Calculated properties

Task: estimate the r2SCAN result for Cu4S3Cl (space group Pmn21).
Answer: energy above hull 10 meV/atom, cohesive energy 3.59 eV/atom, states at Fermi level 0.65 per eV per atom, unenhanced Sommerfeld coefficient 12.24 mJ/(mol K²) and density 4.45 g/cm³

Q: What does PBEsol+DMFT give for the AlRhCa2 (11-20) surface (space group R3m) (thickness t = 4.2 Å)?
A: The electronic heat capacity coefficient γ is 3.724 mJ/(mol K²).

Q: What does PBEsol+DMFT give for Fe2CrCSn (space group P4/mmm) ((001) biaxial strain, ε = -1%)?
A: The electronic heat capacity coefficient γ is 65.35 mJ/(mol K²).

Task: estimate the r2SCAN result for In2Au2CuMgY3 (space group Amm2).
Answer: energy above hull 0.0 meV/atom, cohesive energy 4.01 eV/atom, states at Fermi level 0.54 per eV per atom, unenhanced Sommerfeld coefficient 11.34 mJ/(mol K²), density 8.17 g/cm³ and formation energy with spin-orbit coupling -0.742 eV/atom

Q: What does r2SCAN give for Sr2Ag3In4Sn (space group P-4m2)?
A: The energy above hull is 35 meV/atom, the cohesive energy is 2.87 eV/atom, the states at Fermi level is 0.38 per eV per atom, the unenhanced Sommerfeld coefficient is 8.9 mJ/(mol K²), the density is 6.87 g/cm³ and the formation energy with spin-orbit coupling is -0.372 eV/atom.

Q: What does r2SCAN give for VHfBa2S6 (space group Fm-3m)?
A: The energy above hull is 99 meV/atom, the cohesive energy is 5.09 eV/atom, the states at Fermi level is 0.62 per eV per atom, the unenhanced Sommerfeld coefficient is 14.5 mJ/(mol K²), the density is 5.02 g/cm³ and the formation energy with spin-orbit coupling is -1.809 eV/atom.

Task: estimate the r2SCAN result for ullmannite-type PdSbTe.
Answer: energy above hull 0.0 meV/atom, cohesive energy 3.35 eV/atom, states at Fermi level 0.44 per eV per atom, unenhanced Sommerfeld coefficient 3.15 mJ/(mol K²), density 8.18 g/cm³ and formation energy with spin-orbit coupling -0.366 eV/atom

Task: estimate the PBEsol+DMFT result for Mo2VC2 (space group R-3m).
Answer: electronic heat capacity coefficient γ 7.250 mJ/(mol K²)

Task: estimate the r2SCAN result for GaZnAuNb (space group Pmmm).
Answer: energy above hull 59 meV/atom, cohesive energy 3.81 eV/atom, states at Fermi level 0.36 per eV per atom, unenhanced Sommerfeld coefficient 3.36 mJ/(mol K²), density 11.01 g/cm³ and formation energy with spin-orbit coupling -0.281 eV/atom

Q: What does r2SCAN give for InMg2Sc (space group Amm2)?
A: The energy above hull is 29 meV/atom, the cohesive energy is 2.73 eV/atom, the states at Fermi level is 0.42 per eV per atom, the unenhanced Sommerfeld coefficient is 3.96 mJ/(mol K²) and the density is 3.88 g/cm³.

Task: estimate the PBEsol+DMFT result for TiSrSb (space group I4/mmm).
Answer: electronic heat capacity coefficient γ 13.761 mJ/(mol K²)

Q: What does PET-OMAD-S (machine-learned potential) give for Al2HgTe4 (space group I-4)?
A: The lowest optical phonon at the zone centre (negative if imaginary) is 40.37 cm⁻¹, the mean linear thermal expansion coefficient at 300 K is 6.756 10⁻⁶/K, the mean Grüneisen parameter at 300 K is 0.469, the heat capacity at constant pressure at 300 K is 165.41 J/(mol K) and the entropy at 298.15 K is 295.89 J/(mol K).

Experiment gives NiLaC2 (Amm2) a Sommerfeld coefficient of 7.72 mJ/(mol K²) (from 3.5 to 20 K, from the heat capacity, on a polycrystal).
Q: What does PBEsol+DMFT give for NiLaC2 (space group Amm2)?
A: The electronic heat capacity coefficient γ is 5.108 mJ/(mol K²).

Task: estimate the a learned potential, harmonic, at constant volume, without any electrons' part, on a structure that the potential relaxed and DFT didn't result for Bi3Ge6MoO18 (space group P3).
Answer: harmonic heat capacity at 298 K by a learned potential 515 J/(mol K)

Q: What does r2SCAN give for CrMgO4 (space group Cmcm)?
A: The mean linear thermal expansion coefficient at 300 K is 10.03 10⁻⁶/K, the mean Grüneisen parameter at 300 K is 0.841, the heat capacity at constant pressure at 300 K is 106.32 J/(mol K) and the entropy at 298.15 K is 101.10 J/(mol K).

Task: estimate the r2SCAN result for RuNi4Ti5 (space group P4/mmm).
Answer: energy above hull 64 meV/atom, cohesive energy 5.26 eV/atom, states at Fermi level 1.08 per eV per atom, unenhanced Sommerfeld coefficient 25.6 mJ/(mol K²) and density 7.04 g/cm³